| formula | space group | system | observed | functional | remark | result |
|---|---|---|---|---|---|---|
| cotunnite HfO2 | Pnma | Gd substituting for Hf, 1 in 8 | undoped HfO2 (phase not stated): band gap = 5.5 eV | BEEF-vdW | - | calculated widest gap near the Fermi level 3.432 eV; calculated gap between filled and empty levels 0.000 eV |
| Sn3Ge4Si5 | Pm | Pb substituting for Si (site 3 of 5), 1 in 10 | - | r2SCANh | - | calculated widest gap near the Fermi level 0.516 eV; calculated gap between filled and empty levels 0.516 eV |
| Zn$_3$CdSe$_2$Te$_2$ | Pmm2, No. 25 | $\mathrm{Va_{Cd}}^{×}$, 32-atom cell | - | DD-r2SCANH | - | calculated widest gap near the Fermi level 1.095 eV |
| O1-nickel(IV) oxide | - | $\mathrm{Sc_{Ni}}$, 1 in 9 | - | r2SCAN+rVV10 | - | calculated widest gap near the Fermi level 0.591 eV; calculated gap between filled and empty levels 0.000 eV |
| ZnCdMg$_6$S$_8$ | P4/mmm, No. 123 | $\mathrm{As_{S}}$ (next to 6 Mg), 1 in 16 | - | DD-PBE0 | doubtful | calculated widest gap near the Fermi level 0.308 eV; net spin moment of the cell 1 μB; largest spin moment on one atom 0.432 μB |
| Cu2CdGeTe4 | I-42m | - | - | PBEsol+D3(BJ) | - | calculated widest gap near the Fermi level 0.278 eV; calculated gap between filled and empty levels 0.000 eV |
| AgPd$_2$S$_3$ | P-3m1, No. 164 | - | - | HSE06 | - | calculated widest gap near the Fermi level 0.543 eV; calculated gap between filled and empty levels 0.543 eV |
| Cu$_2$TeSe$_3$ | Cc, No. 9 | - | - | HSE06 | - | calculated widest gap near the Fermi level 1.422 eV; calculated gap between filled and empty levels 1.422 eV |
| AgCd2AlO4 | I-42m | Zn substituting for Cd, 1 in 8 | - | HSE06 | - | calculated widest gap near the Fermi level 1.415 eV; calculated gap between filled and empty levels 1.415 eV |
| In$_4$ClI$_3$ | Cmmm, No. 65 | $\mathrm{I_{Cl}}^{×}$, 32-atom cell | - | r2SCAN50 | doubtful: the cell's symmetry or starting geometry may have kept it from a lower structure | calculated widest gap near the Fermi level 3.331 eV; calculated gap between filled and empty levels 3.331 eV |
| Ga2Al3N4P | I-4m2 | As substituting for N (next to 4 Al), 12.5% As | - | HSE06 | - | calculated widest gap near the Fermi level 0.382 eV; calculated gap between filled and empty levels 0.382 eV |
| PtSn$_3$S$_7$Te | R3m, No. 160 | $\mathrm{S_{Sn}}^{×}$, 24-atom cell | - | HSE06 | - | calculated widest gap near the Fermi level 1.152 eV; calculated gap between filled and empty levels 1.152 eV |
| orthorhombic perovskite potassium metaniobate | - | $\mathrm{Se_{Nb}}$, 1 in 6 | - | DD-r2SCANH | doubtful: a hybrid seldom loses a moment, so this one has probably kept a false state from its start | calculated widest gap near the Fermi level 2.878 eV; calculated gap between filled and empty levels 0.000 eV; net spin moment of the cell 0.000 μB; largest spin moment on one atom 0.000 μB |
| SnPb$_4$Se$_5$ | R-3m, No. 166 | - | - | HSE06 | - | calculated widest gap near the Fermi level 0.524 eV; calculated gap between filled and empty levels 0.524 eV |
| ZnSbI | Cmcm | neutral I-on-Zn antisite, 30-atom cell | - | HSE06+D3(BJ) | doubtful: the moment doesn't fit the electron count, so bands are partly filled on this k-mesh | calculated widest gap near the Fermi level 0.997 eV; calculated gap between filled and empty levels 0.000 eV; net spin moment of the cell 0.750 μB; largest spin moment on one atom 0.110 μB |
| Tl$_4$HgS$_2$ | P-1, No. 2 | $\mathrm{I_{S}}$, 1 in 10 | - | HSE06 | - | calculated widest gap near the Fermi level 0.989 eV; calculated gap between filled and empty levels 0.000 eV |
| MgB$_7$ (magnesium heptaboride) | C2/m, No. 12 | - | MgB7 (Imma): band gap = 1.9 eV (single crystal, UV-vis spectroscopy) | r2SCAN+SOC | - | calculated widest gap near the Fermi level 1.716 eV; calculated gap between filled and empty levels 1.716 eV |
| Al$_2$In$_3$PAs$_4$ | Imm2, No. 44 | - | - | HSE12 | - | calculated widest gap near the Fermi level 1.711 eV; calculated gap between filled and empty levels 1.711 eV |
| KLiCrO4 | I-4 | Mo substituting for Cr, 1 in 4 | - | HISS | - | calculated widest gap near the Fermi level 5.497 eV; calculated gap between filled and empty levels 5.497 eV |
| PbRbSbCl$_6$ | P312, No. 149 | $\mathrm{O_{i}}^{×}$, 27-atom cell | - | HSE06 | - | calculated widest gap near the Fermi level 3.830 eV; calculated gap between filled and empty levels 3.830 eV |
| hexagonal GaInO$_3$ | - | $\mathrm{Ru_{In}}$, 1 in 6 | undoped GaInO3 (β-Ga2O3 type, C2/m): band gap = 3.3 eV (approximate) | vdW-DF-cx | - | calculated widest gap near the Fermi level 0.986 eV; calculated gap between filled and empty levels 0.000 eV |
| CrF$_5$ (chromium(V) fluoride) | C2/c, No. 15 | $\mathrm{Va_{F}}^{×}$ (site 3 of 3), 36-atom cell | - | r2SCAN | - | calculated widest gap near the Fermi level 0.997 eV; calculated gap between filled and empty levels 0.099 eV |
| magnesium metasilicate post-perovskite | - | $\mathrm{Sn_{Si}}$, 1 in 12 | undoped MgSiO3 (enstatite, Pbca): band gap = 8.8 eV (300 K, normal-incidence specular reflectance) | r2SCAN+rVV10 | - | calculated widest gap near the Fermi level 5.375 eV; calculated gap between filled and empty levels 5.375 eV |
| ZnCdTe$_2$ | R3m, No. 160 | - | - | HSE06 | - | calculated widest gap near the Fermi level 1.616 eV; calculated gap between filled and empty levels 1.616 eV |